Computed values

stannite-type Cu₂HgSiTe₄, valence-band holes by HSE06 + SOC → highest power factor over relaxation time (with a coefficient of at least 100 microvolt per K, 600 K) 16 ×10¹⁰ W/(m K² s), highest power factor over relaxation time (with a coefficient of at least 100 microvolt per K, 900 K) 37 ×10¹⁰ W/(m K² s)
monoclinic Nb₂Se₃(101̄)/orthorhombic As₂O₅(101) interface by r2SCAN+rVV10 → shortest distance across 1.93 Å, interface dipole -2.20 eV
Ge4 Li9 (space group #63) by r2SCAN → volume 15.5 Å³/atom; vs experiment: volume 16.61 Å³/atom (diffraction)
La1 Mg3 Ni1 (space group #11) by r2SCAN → plasma frequency 3.10 eV, rms Fermi velocity 4.06 ×10⁵ m/s, resistivity times mean free path 22.2 ×10⁻¹⁶ Ω m², lowest plasma frequency 2.62 eV, highest plasma frequency 3.43 eV, resistivity times mean free path along best axis 18.6 ×10⁻¹⁶ Ω m²
ordered Hf₀.₅Ti₀.₅S₃ (space group #6) by r2SCAN+rVV10 → electron mass (along b) 0.40 m_e, electron mass (at 3° from a) 2.0 m_e, electron mass (at 3° from the normal to the ab plane) 10 m_e
V (space group #225) by r2SCAN → volume 13.8 Å³/atom; vs experiment: V (Im-3m): volume 13.73 Å³/atom (diffraction)
CuCrHfSe4 (space group Imma) by r2SCAN → quadrupole coupling size (Cr) 3.77 MHz, highest NQR line (Cr) 2.06 MHz, field gradient Vzz (Hf) 4.44 ×10²¹ V/m², field gradient's asymmetry (Hf) 0.13, quadrupole coupling size (Hf) 362 MHz, highest NQR line (Hf) 77.4 MHz
Mo2 S1 Se2 Te1, Sb substituting for Te in a sheet, with 12.5% antimony by HSE06 (remark: doubtful) → electron affinity 5.03 eV
Al1 La1 O3 (space group #140) by r2SCAN → volume 10.9 Å³/atom; vs experiment: Al1 La1 O3 (Pm-3m): volume 11.11 Å³/atom (diffraction)
Ge1 Te4 Ti1 (space group #36) by r2SCAN+rVV10 → exfoliation energy 23.0 meV/Å², exfoliation energy without the dispersion term 6.05 meV/Å²
Au3 In3 Sr1 (space group #59) by PBEsol + SOC → superconducting gap 0.025 meV, London penetration depth 54 nm, coherence length 4100 nm, Sommerfeld coefficient with phonon enhancement 8.3 mJ/(K² mol of formula units), states of both spins at Fermi level 0.36 per eV per atom, plasma energy 4.4 eV
As2 F12 Mn1 (space group #2) by r2SCAN+U+rVV10 → bulk modulus 25 GPa